Computed values

According to r2SCAN, RhSn2 (Cmce) has an rms electron velocity at the Fermi level of 6.22 10⁵ m/s. At the r2SCAN level, ZnW3N6 (P63/mmc) shows a total magnetic moment per atom of 0.00 μ_B/atom. At the PBE level, Rb<sub>4</sub>MnSe<sub>3</sub> (Cc, no. 9) shows a computed band gap of 1.05 eV. At the PBEsol level, NbW<sub>3</sub> (P4/mmm, no. 123) shows a lowest optical phonon frequency at Γ (imaginary shown as negative) of 150.8 cm^-1, an e-ph resistivity at 300 K (I ∥ ab) of 3.849 μΩ-cm, a c-axis resistivity due to electron-phonon scattering at 300 K of 3.862 μΩ-cm, an electron-phonon interaction constant lambda of 0.207 and an electron mean free path at 300 K of 25.25 nm. Measurements on Mn0.5NbS2 (alloy, hexagonal) find a density of 4.71 g/cm³. At the r2SCAN+rVV10 level, MnNb<sub>2</sub>S<sub>4</sub> (Pc, no. 7) shows a volumetric mass density of 4.98 g/cm3, a decomposition energy ΔE<sub>d</sub> (compound minus competing phases) of -21 meV per atom and an energy of cohesion of 5.50 eV per atom. According to r2SCAN, AgScS<sub>2</sub> (C2, no. 5) has a volumetric mass density of 4.54 g/cm3 and a decomposition energy ΔE<sub>d</sub> (compound minus competing phases) of -7 meV per atom. At the r2SCAN level, Sr3Ir4Sn4 (I-43m) shows a volumetric mass density of 9.37 g/cm3, an energy of cohesion of 4.85 eV per atom and a N(E<sub>F</sub>) of 0.69 per eV per atom. According to PBEsol, ZrTi<sub>2</sub>C<sub>3</sub> (I4/mmm, no. 139) has an electronic DOS in a window of about ±0.2 eV centered on the Fermi energy of 0.140 states/eV per atom, an ω<sub>p</sub> ∥ c of 3.004 eV, a ⟨ρλ⟩ (orientational average) of 31.62 10⁻¹⁶ Ω m², a basal-plane resistivity scaling figure of merit (ρ<sub>0λ</sub>) of 32.09 10⁻¹⁶ Ω m² and a bulk resistivity × MFP, c direction of 30.71 10⁻¹⁶ Ω m². At the SevenNet-l3i5 (machine-learned potential) level, HgSiO<sub>3</sub> (R32, no. 155) (remark: without LO-TO splitting) shows a maximum zone-center phonon frequency (no LO-TO splitting) of 775 cm^-1. According to PBEsol, harmonic, ScCoH6 (C2/c) has a PBEsol frequency of the lowest zone-center optical mode (imaginary given as negative) of 78 cm^-1, a highest Γ-point phonon frequency without LO-TO splitting (PBEsol) of 1965 cm^-1, a lowest cell-doubling zone-boundary phonon frequency from PBEsol (imaginary frequencies given as negative) of 59 cm^-1, a most negative imaginary-mode wavenumber calculated with the PBEsol functional (0 if none) of 0 cm^-1, a highest phonon frequency calculated with PBEsol of 1966 cm^-1 and a ⟨ω<sub>ph</sub>⟩ from PBEsol of 885 cm^-1. At the r2SCAN level, LiMgAlH6 (P42nm) shows a volumetric mass density of 1.34 g/cm3, a decomposition energy ΔE<sub>d</sub> (compound minus competing phases) of 9 meV per atom and an energy of cohesion of 2.56 eV per atom. According to PBEsol, SrSb<sub>3</sub> (Fm-3m, no. 225) (wavelength: 532, thickness: 10) has a smallest eigenvalue of the plasma frequency tensor of 5.82 eV, an optical reflectivity at a wavelength of 532 nm of 77 %, a plasmonic quality factor −ε<sub>1</sub>/ε<sub>2</sub> at 532 nm of 0.87, a L* colour parameter of 88, an a* (redness/greenness) of -7 and a b* value of -3. Measurements on SiC (P63mc) find a volume of 10.34 Å³/atom (diffraction). According to Vashishta (force field), wurtzite silicon carbide has a cell volume per atom of 10.2 Å3/atom. In the lab, Pt2Si (I4/mmm) shows a volume of 15.49 Å³/atom (diffraction). At the SevenNet-l3i5 (machine-learned potential) level, diplatinum silicide (I4/mmm, no. 139) (remark: doubtful: this method may have relaxed the cell to another structure than the given one) shows a cell volume per atom of 15.8 Å3/atom. At the HSE06 level, lithium hexafluoroaurate (R-3, no. 148) shows a computed smallest direct band-gap energy E<sub>g</sub>,dir of 4.31 eV and a computed fundamental gap including spin–orbit effects of 4.28 eV. At the r2SCAN level, Ca<sub>5</sub>Al<sub>2</sub>S<sub>8</sub> (P-4, no. 81) shows a heat of formation of -1.99 eV per atom.